First-principles data

HgIn4P4S (R3m) by an optimally tuned hybrid (PBE-based, with a spin-orbit correction) => calculated Eg^dir − Eg (optimally tuned hybrid) 0.00 eV
CoYSi2 (Cmcm, No. 63) by r2SCAN meta-GGA => N_4d(EF) of Y in states/(eV·Y atom) 0.48, N_3d(EF) of Co in states/(eV·Co atom) 0.68, N_3p(EF) of Si in states/(eV·Si atom) 0.21
LaK2CsBr6 (R3, No. 146) by r2SCAN+rVV10 => electric field gradient Vzz at Cs 4.63 ×10²¹ V/m², (Vxx − Vyy)/Vzz at the Cs site 0.00, Cs quadrupolar coupling magnitude 0.384 MHz, highest Cs NQR frequency 0.082 MHz, electric field gradient Vzz at La -1.06 ×10²¹ V/m², (Vxx − Vyy)/Vzz at the La site 0.00
Al4AgPt3Sr2 (P-4m2, No. 115), La_Sr, 1-in-8 replacement by SOGGA => substitutional energy -0.7 eV
PdCoSr (P4mm, No. 99) by r2SCAN meta-GGA => max. atomic moment 2.04 μ_B, modulus of the electron spin polarization P(EF) 39 %
ZrTiCoPd (P4mm) by r2SCAN meta-GGA => interband ε2 at 0.5 eV 69, interband ε2 at 0.75 eV 54, interband ε2 at 1 eV 44, interband ε2 at 1.25 eV 30, interband ε2 at 1.5 eV 26, interband ε2 at 2 eV 18
NbSr2O3N (Cmcm, No. 63), conduction electrons by r2SCAN+SOC (remark: The undoped crystal's own electrons and holes change the coefficient by 10 μV/K or more up to 10¹⁸ per cm³ at 900 K, and the second set's often at heavier doping and lower temperature too. Those values hang on the gap, and on giving electrons and holes the same relaxation time. r2SCAN usually makes a gap too narrow. HSE06 gives these bands a gap of 1.52 eV) => thermoelectric power at room temperature and a carrier density of 1e+18 cm⁻³ -477 μV/K, thermoelectric power at room temperature and a carrier density of 1e+19 cm⁻³ -279 μV/K, thermoelectric power at room temperature and a carrier density of 1e+20 cm⁻³ -91 μV/K
GaCo2BiO5 (Pca21, No. 29) by r2SCAN+U+rVV10 => density ρ 6.80 g/cc, decomposition energy ΔEd (compound minus competing phases) 56 meV per atom
ZnNa2Ge (Cmcm, No. 63) by r2SCAN+SOC (remark: The undoped crystal's own electrons and holes change the coefficient by 10 μV/K or more up to 10²⁰ per cm³ at 300 K, up to 10²⁰ at 600 K and up to 10²⁰ at 900 K, and the second set's often at heavier doping and lower temperature too. Those values, of which some even have their sign reversed, hang on the overlap, and on giving electrons and holes the same relaxation time. r2SCAN can close a real gap. HSE06 gives these bands no gap) => intrinsic carrier conc. (T = 300 K) 8.3e+19 per cm³, intrinsic carrier conc. (T = 600 K) 1.2e+20 per cm³, intrinsic carrier conc. (T = 900 K) 1.7e+20 per cm³
Bi2Ag3K2Cs (R-3m, No. 166) by r2SCAN+rVV10 => volume 33 Å^3/atom
MgLiAs (F-43m, No. 216) by r2SCAN meta-GGA => mean LO phonon frequency ωLO 41 meV
BaSbAsO6(11-20) surface (P312, No. 149), d_slab = 7.7 Å by BEEF-vdW => CBM depth below vacuum 4.7 eV
PtCoSi (F-43m, No. 216) by r2SCAN meta-GGA => bulk modulus K 170 GPa
BaGe7P12 (R-3, No. 148), for T = 600 K by r2SCAN meta-GGA => phonon thermal conductivity in the a direction inside one 100 nm grain 1.5 W/m·K, lattice thermal conductivity along the b axis within a single 100 nm grain 1.5 W/m·K, lattice thermal conductivity along the c axis within a single 100 nm grain 1.2 W/m·K
Hf3GeO8 (P-43m, No. 215), Vac_O, 4e (0.7, 0.7, 0.7) by r2SCAN with HSE06 band edges (remark: further charges may be stable) => (+2/0) level relative to the valence band maximum 2.81 eV, (+2/0) level's depth below the conduction band minimum 3.30 eV
FeV6Si (Pm-3, No. 200) by r2SCAN meta-GGA => modulus of rigidity (G) 102 GPa, elastic modulus (E) 261 GPa, Poisson's ratio σ 0.27, density ρ 6.42 g/cc, inverse volume compressibility 192 GPa, universal elastic anisotropy index 0.14
CuPd3La2Ge4 (P-4m2, No. 115) by r2SCAN meta-GGA => N(EF) 0.44 per eV per atom
CrNa3Cl6 (P-31c, No. 163) by r2SCAN+U => magnetization 0.14 T
ordered AgGa0.5Al0.5S2 (I-4, No. 82), H_i by r2SCAN with HSE06 band edges => ZPL energy for hole capture by the -1 charge state 1.53 eV, classical hole capture barrier from the configuration coordinate diagram (initial charge -1) 0.13 eV
F-43m GaAs(111)B covered by Fm-3m Mg2Si(111), coincidence cell 2 by r2SCAN+rVV10 => work of separation 1.18 J m-2, d_min (film–substrate) 2.60 angstrom, potential step due to the interface dipole -1.73 eV
Cu2AgF6 (C2/m, No. 12) by r2SCAN meta-GGA (remark: without LO-TO splitting) => highest optical phonon frequency at Γ 464 cm-1
fcc cobalt by r2SCAN meta-GGA => max. atomic moment 1.95 μ_B, magnetization 1.98 T, modulus of the electron spin polarization P(EF) 59 %, energy gain of the FM state over the most stable alternative spin configuration 267 meV per magnetic atom [expt.: saturation magnetisation 1.88 T (fcc, 298 K); Co (cubic close-packed (fcc), nanocrystalline, Fm-3m): ordered moment 1.8 μB (film, 21.6 nm, for Co, 300 K, SQUID magnetometry)]
SrY2O4 (Cmcm) by DFT-LDA (remark: doubtful: it includes the strain energy of another functional's geometry) => formation energy from the elements -3.7 eV atom⁻¹
Imma Zn2SnO4(100) [spinel (110)] covered by Pm-3m AuZn(110) by r2SCAN+rVV10 => d_min (film–substrate) 1.91 angstrom, potential step due to the interface dipole 0.29 eV
Fe2PtNiN (P4/mmm) by v2-sregTM => electronic density of states near the Fermi level (within about 0.2 eV) 0.673 states/eV per atom, spin polarization P close to the Fermi level -67.17 %, maximum site-projected spin moment 2.683 μ_B
Cu2CaGeS4(100) surface (I-42m, No. 121), d_slab = 11.6 Å by PET-OMat-S+D3(BJ) (machine-learned potential) => surface energy γ 0.8 J m-2
AlNi2Sc4 (P63/mmc, No. 194) by r2SCAN meta-GGA => bulk modulus K 88 GPa
BiInCa2N (P4/mmm, No. 123) by r2SCAN meta-GGA => In quadrupolar coupling magnitude 293 MHz, highest In NQR frequency 48.8 MHz, electric field gradient Vzz at Bi -39.2 ×10²¹ V/m², (Vxx − Vyy)/Vzz at the Bi site 0.00, Bi quadrupolar coupling magnitude 400 MHz, highest Bi NQR frequency 66.7 MHz
NaGeNbO5 (P21/c, No. 14) by HSE06 hybrid DFT => calculated minimum direct energy gap 4.88 eV, calculated band-gap energy (incl. SOC) 4.88 eV
Pd5MgCa4 (P4/mmm, No. 123) by r2SCAN meta-GGA => hyperbolic spectral bandwidth Δ(ħω) 0.00 eV, mean imaginary part of the interband dielectric function from 800 to 2500 nm 35
SnRuBa2O6 (P4/mmm, No. 123) by HSE06 hybrid DFT (remark: doubtful) => bulk modulus K 173 GPa
C16H12Br2CuN8 (P-1, No. 2) by r2SCAN+rVV10 => electron effective mass at 11° from the b axis 4.1 m₀, effective electron mass at 15° to the c direction 7.8 m₀